Calculated properties

[r2SCAN] BaP2Pd (space group #139), treated as non-magnetic: formation energy per atom = -0.81 eV atom⁻¹
[r2SCAN] Be3C3Sc2 (space group #156): formation energy per atom = -0.47 eV atom⁻¹
[r2SCAN+rVV10] Co2Ta2Te4Ti (space group #164): formation energy per atom = -0.34 eV atom⁻¹
[r2SCAN] F6LuNa3 (space group #2): formation energy per atom = -3.52 eV atom⁻¹
[r2SCAN+rVV10] HO2Tl (space group #160): formation energy per atom = -0.89 eV atom⁻¹
[r2SCAN] H6IrMg2 (space group #225): formation energy per atom = -0.29 eV atom⁻¹
[vdW-DF3-opt2] α-SnO (space group P4/nmm): formation energy per atom = -1.43 eV atom⁻¹; vs experiment: formation enthalpy = -1.481 eV/atom (298 K, Barin thermochemical tables)
[r2SCAN+U] manganic fluoride (MnF3) (space group #20): formation energy per atom = -2.75 eV atom⁻¹; vs experiment: MnF3 (C2/c): formation enthalpy = -1071 kJ/mol (298.15 K)
[r2SCAN] AsLa2LiS3Sr (space group #31): formation energy per atom = -2.05 eV atom⁻¹
[HSE06] AgMo2S6Ta (space group #8): formation energy per atom = -0.95 eV atom⁻¹
[r2SCAN+rVV10] AgF6ScTl2 (space group #225): formation energy per atom = -2.73 eV atom⁻¹
[PBE0] B2Li2O10Si3 (space group #5): formation energy per atom = -2.71 eV atom⁻¹
[r2SCAN+rVV10] BaBi2Li4Te (space group #123): formation energy per atom = -0.93 eV atom⁻¹
[r2SCAN+rVV10] BaCaBi (space group I4/mmm): formation energy per atom = -1.05 eV atom⁻¹
[r2SCAN+rVV10] Hg2S (space group #62): formation energy per atom = -0.10 eV atom⁻¹
[r2SCAN+rVV10] Br2CGd3Te (space group #98): formation energy per atom = -1.43 eV atom⁻¹
[PBE] SrYbAuAs (space group F-43m): formation energy per atom = -0.93 eV atom⁻¹
[r2SCAN+U] Cr2O6V (space group #12): formation energy per atom = -2.23 eV atom⁻¹
[HSE06+D3] IrO2Tl (space group #166): formation energy per atom = -0.52 eV atom⁻¹
[PET-OMat-S (machine-learned potential)] AgNiAl3 (space group P3m1): formation energy per atom = -0.31 eV atom⁻¹
[r2SCAN] Sr5LaAlSi5 (space group Amm2): formation energy per atom = -0.54 eV atom⁻¹
[r2SCAN+U] F6Fe3LiO2 (space group #113): formation energy per atom = -2.44 eV atom⁻¹
[r2SCAN] AsCeMnO (space group #129): formation energy per atom = -2.15 eV atom⁻¹
[vdW-DF-cx] TaWC (space group P3m1): formation energy per atom = -0.41 eV atom⁻¹